Computed values

Calculations on Ca2La2Pd2CuAg (Cm, no. 8) (at p = 1.5 GPa) with r2SCAN meta-GGA yield an atomic volume of 24.6 Å^3/atom. With r2SCAN with HSE06 band edges, we obtain for O on F's site in RbZnBe3F9 (P-6c2) (site 6k at 0.42 0.28 0.25) a (+1/0) defect level above the top of the valence band of 0.90 eV, a (+1/0) defect level below the bottom of the conduction band of 7.90 eV, a (0/-1) defect level above the top of the valence band of 4.37 eV and a (0/-1) defect level below the bottom of the conduction band of 4.44 eV. With r2SCAN meta-GGA, we obtain for Sr2TiO3F2 (P4/nmm, no. 129) an energy above hull (E_hull) of 75 meV per atom, an E_coh of 5.99 eV/atom and a calculated density of 4.58 g/cm³. With HSE06 hybrid DFT, we obtain for Hf2Ti2In (Immm, no. 71) a theoretical electronic band gap of 0.00 eV. With SG4, we obtain for ordered CdGe0.5Si0.5As2 (I-4, no. 82) a lowest Γ-point phonon frequency excluding acoustic modes (imaginary reported as negative) of 38.89 cm-1. Calculations on Ba5SnTe6 (C2/m, no. 12) with r2SCAN+rVV10 shifted to the HSE06 gap yield an index of refraction along b at a wavelength of 589 nm of 2.87, an index of refraction at 30° to the a-axis for a wavelength of 589 nm of 2.87 and a 589 nm refractive index for polarization 11° off the c-axis of 2.88. Calculations on Hf5Rh6Au (Immm, no. 71) with r2SCAN meta-GGA yield a bulk elastic modulus of 197 GPa. Calculations on iron (Fmmm, no. 69) with r2SCAN meta-GGA yield a calculated density of 7.54 g/cm³, an energy above the convex hull of competing phases of 103 meV per atom, an E_coh of 4.56 eV/atom and a total DOS at the Fermi energy of 0.70 per eV per atom. Measurements on Fe (Im-3m) find a cohesive energy of 418 kJ/mol (heat of atomization). Measurements on Fe (α (bcc), Im-3m) find a density of 7.85 g/cm³. Calculations on ordered Ta1.5Nb0.5O5 (P1, no. 1) with G0W0+BSE yield a lowest direct exciton binding energy of 0.474 eV, a first bright exciton energy EX of 4.060 eV and a refractive index at 589 nm including excitonic effects of 2.472. With MACE-MPA-0 (machine-learned potential), we obtain for K6OS2 (P-3m1, no. 164) a single-crystal elastic constant C44 of 13.72 GPa, a maximum zone-centre phonon frequency ω_max of the modelled cell of 287.1 cm-1, a Poisson's ratio from the Hill-averaged bulk and shear moduli of 0.254, an aggregate compressional wave velocity VP of 4.276 km s⁻¹, a S-wave velocity of the polycrystalline material of 2.455 km s⁻¹ and an elastic-constant Debye temperature TD of 268.8 K. With r2SCAN+rVV10, we obtain for C10H4Cl4O2 (I41/a) a zz component of the O electric-field-gradient tensor in its principal axis system of 16.8 ×10²¹ V/m², an asymmetry parameter of the electric field gradient at O of 0.92, an unsigned quadrupole coupling constant (QCC) of O of 10.4 MHz and a highest pure quadrupole resonance frequency of oxygen of 2.78 MHz. With r2SCAN meta-GGA, we obtain for Rh3AuGa2 (P4/mmm, no. 123) an optical reflectivity R at 450 nm of 53 %, an optical reflectivity R at 550 nm of 57 %, an optical reflectivity R at 633 nm of 53 % and an optical reflectivity R at 650 nm of 54 %. With r2SCAN meta-GGA, we obtain for CuAgZn2 (P4/mmm) a hyperbolic spectral bandwidth Δ(ħω) of 0.00 eV and an avg. Im ε_inter for λ from 800 to 2500 nm of 17. Calculations on Li3CrV2Se6 (C2/m, no. 12) with r2SCAN meta-GGA yield a Fermi-level DOS projected onto Cr 3d orbitals (per eV per Cr atom) of 0.053, a Fermi-level DOS projected onto V 3d orbitals (per eV per V atom) of 0.97 and a Fermi-level DOS projected onto Se 4p orbitals (per eV per Se atom) of 0.17. With r2SCAN meta-GGA, we obtain for KAlAs2O7 (P-1, no. 2) (calculated at 300 K) a κL along a in a single 100 nm grain of 1.9 W m-1 K-1, a b-axis lattice thermal conductivity of a single 100 nm grain of 2.1 W m-1 K-1 and a c-axis lattice thermal conductivity of a single 100 nm grain of 1.8 W m-1 K-1. Calculations on ordered In0.25Ga0.75N (Pmn21, no. 31) with HSE06 hybrid DFT yield a theoretical minimum vertical gap between the valence and conduction bands of 2.34 eV and a theoretical E_gap with SO coupling of 2.34 eV. In the lab, In0.25Ga0.75N (alloy, P63mc) shows a band gap of 2.55 eV (film, 105 nm, 295 K, optical transmission). With HSE06+D3(BJ), we obtain for BiAt3 (R-3, no. 148) an E_f of -0.67 eV/atom. Calculations on tetradymite-type Hf2PTe2 (R-3m) with r2SCAN+rVV10 yield an avg. Im ε_inter for λ from 800 to 2500 nm of 9.1. Calculations on Na2ThBr6 (P-31m) with BEEF-vdW yield an E_f of -1.91 eV/atom. Calculations on La2Pd2Ge (C2/c) with r2SCAN meta-GGA yield a zz component of the La electric-field-gradient tensor in its principal axis system of 8.03 ×10²¹ V/m², an asymmetry parameter of the electric field gradient at La of 0.67, an unsigned quadrupole coupling constant (QCC) of La of 40.0 MHz, a highest pure quadrupole resonance frequency of lanthanum of 8.17 MHz, a zz component of the Pd electric-field-gradient tensor in its principal axis system of 22.2 ×10²¹ V/m² and an asymmetry parameter of the electric field gradient at Pd of 0.11. With HSE06 + SOC, we obtain for NaCdAs (Pnma, no. 62) a ratio of electrical conductivity to relaxation time at room temperature without doping of 0.049 ×10¹⁸ per Ω m s, a ratio of electrical conductivity to relaxation time at 600 K without doping of 0.48 ×10¹⁸ per Ω m s and a ratio of electrical conductivity to relaxation time at 900 K without doping of 1.3 ×10¹⁸ per Ω m s. With DFT (PBEsol), we obtain for Al6P5As (P3m1, no. 156) an atomic volume of 20.9 Å^3/atom. Calculations on the (10-10) surface of TmAuIn (P-62m, no. 189) (top layer In, then Au and, on the other side, top layer TmAuIn, then In) with r2SCAN meta-GGA yield a surface energy γ̄ (mean of top and bottom surfaces) of 1.36 J m⁻² and an average tensile surface stress (τ11 + τ22)/2 of 1.4 N/m. With r2SCAN+U, we obtain for CrVMoO7 (P-1) an unsigned quadrupole coupling constant (QCC) of V of 2.70 MHz, a highest pure quadrupole resonance frequency of vanadium of 0.545 MHz, a zz component of the Mo electric-field-gradient tensor in its principal axis system of -4.25 ×10²¹ V/m², an asymmetry parameter of the electric field gradient at Mo of 0.45, an unsigned quadrupole coupling constant (QCC) of Mo of 2.26 MHz and a highest pure quadrupole resonance frequency of molybdenum of 0.655 MHz.